First-principles data

cubic CoSn2 (cobalt distannide) [Fm-3m] was studied in r2SCAN, where its mean linear thermal expansion coefficient at 300 K equals 13.43 10⁻⁶/K, its mean Grüneisen parameter at 300 K equals 1.976, its heat capacity at constant pressure at 300 K equals 74.64 J/(mol K) and its entropy at 298.15 K equals 111.30 J/(mol K).

When CsI (Pm-3m) is measured, the linear thermal expansion coefficient is 48 10⁻⁶/K (300 K), the Grüneisen parameter is 1.94 (CsCl type, 286 K, from expansion, bulk modulus and heat capacity, ultrasonic pulse), the heat capacity is 51.52 J/(mol K) (CsCl type) and the standard entropy is 123.1 J/(mol K) (298 K). Within LDA, CsCl-type cesium iodide (CsI) [Pm-3m] is found to have a mean linear thermal expansion coefficient at 300 K of 38.29 10⁻⁶/K, a mean Grüneisen parameter at 300 K of 2.033, a heat capacity at constant pressure at 300 K of 53.04 J/(mol K) and an entropy at 298.15 K of 117.20 J/(mol K).

In the lab, BaWO4 (I41/a) shows a linear thermal expansion coefficient of 35.11 10⁻⁶/K (single crystal, along c, 303.15 to 1423.15 K, dilatometry), a heat capacity of 133.8 J/(mol K) (298 K) and a standard entropy of 154.1 J/(mol K) (298 K). scheelite-type BaWO4 [I41/a] was studied in PET-OMAD-S (machine-learned potential), where its mean linear thermal expansion coefficient at 300 K equals 12.30 10⁻⁶/K, its mean Grüneisen parameter at 300 K equals 1.121, its heat capacity at constant pressure at 300 K equals 118.74 J/(mol K) and its entropy at 298.15 K equals 158.10 J/(mol K).

As measured, FeSi (P213) has a linear thermal expansion coefficient of 13 10⁻⁶/K (298 K), a heat capacity of 49.8 J/(mol K) (298 K) and a standard entropy of 44.7 J/(mol K) (298.15 K). FeSi [Pm-3m] was studied in PBEsol, where its mean linear thermal expansion coefficient at 300 K equals 9.012 10⁻⁶/K, its mean Grüneisen parameter at 300 K equals 2.050, its heat capacity at constant pressure at 300 K equals 42.88 J/(mol K) and its entropy at 298.15 K equals 38.86 J/(mol K).

As measured, CaTe (Fm-3m) has a standard entropy of 80.8 J/(mol K) (B1, 298.15 K). rock-salt CaTe [Fm-3m] was studied in LDA, where its mean linear thermal expansion coefficient at 300 K equals 14.57 10⁻⁶/K, its mean Grüneisen parameter at 300 K equals 1.465, its heat capacity at constant pressure at 300 K equals 49.00 J/(mol K) and its entropy at 298.15 K equals 78.68 J/(mol K).

CuScO2 [C2/m] was studied in r2SCAN, where its mean linear thermal expansion coefficient at 300 K equals 2.865 10⁻⁶/K, its mean Grüneisen parameter at 300 K equals 0.482, its heat capacity at constant pressure at 300 K equals 78.28 J/(mol K) and its entropy at 298.15 K equals 86.48 J/(mol K).

Within PET-OMAD-S (machine-learned potential), tetragonal TiVC2 [P4/mmm] is found to have a mean linear thermal expansion coefficient at 300 K of 8.761 10⁻⁶/K, a mean Grüneisen parameter at 300 K of 2.151, a heat capacity at constant pressure at 300 K of 70.36 J/(mol K) and an entropy at 298.15 K of 54.48 J/(mol K).

Within r2SCAN, tetragonal In2Ga2AlSb5 [I-4m2] is found to have a mean linear thermal expansion coefficient at 300 K of 5.282 10⁻⁶/K, a mean Grüneisen parameter at 300 K of 0.625, a heat capacity at constant pressure at 300 K of 238.0 J/(mol K) and an entropy at 298.15 K of 398.2 J/(mol K).

In experiments on Pd3Sn (Pm-3m), the linear thermal expansion coefficient is 12.8 10⁻⁶/K (293 K). Within r2SCAN, atokite (Pd3Sn) is found to have a mean linear thermal expansion coefficient at 300 K of 13.49 10⁻⁶/K, a mean Grüneisen parameter at 300 K of 2.741, a heat capacity at constant pressure at 300 K of 99.60 J/(mol K) and an entropy at 298.15 K of 155.80 J/(mol K).

In experiments on NiAl (Pm-3m), the linear thermal expansion coefficient is 15.1 10⁻⁶/K (B2 (CsCl type)), the heat capacity is 45.9 J/(mol K) (300 K) and the standard entropy is 54.1 J/(mol K) (cubic, 298 K). Within PET-OMAD-S (machine-learned potential), B2 nickel monoaluminide (NiAl) [Pm-3m] is found to have a mean linear thermal expansion coefficient at 300 K of 14.28 10⁻⁶/K, a mean Grüneisen parameter at 300 K of 2.106, a heat capacity at constant pressure at 300 K of 45.96 J/(mol K) and an entropy at 298.15 K of 52.82 J/(mol K).

In experiments on CdSe (P63mc), the linear thermal expansion coefficient is 3.8 10⁻⁶/K (300 K). In experiments on CdSe (wurtzite, P63mc), the heat capacity is 49.6 J/(mol K) (298 K). In experiments on CdSe (α, P63mc), the standard entropy is 85.6 J/(mol K) (298.15 K, second-law evaluation, uncertainty 5, Knudsen effusion vapour pressure). Within LDA, sphalerite-type cadmium selenide (CdSe) is found to have a mean linear thermal expansion coefficient at 300 K of 3.042 10⁻⁶/K, a mean Grüneisen parameter at 300 K of 0.365, a heat capacity at constant pressure at 300 K of 48.02 J/(mol K) and an entropy at 298.15 K of 84.40 J/(mol K).

rhombohedral BiScO3 (bismuth scandate) [R3c] was studied in r2SCAN, where its mean linear thermal expansion coefficient at 300 K equals 5.889 10⁻⁶/K, its mean Grüneisen parameter at 300 K equals 0.654, its heat capacity at constant pressure at 300 K equals 102.60 J/(mol K) and its entropy at 298.15 K equals 115.85 J/(mol K).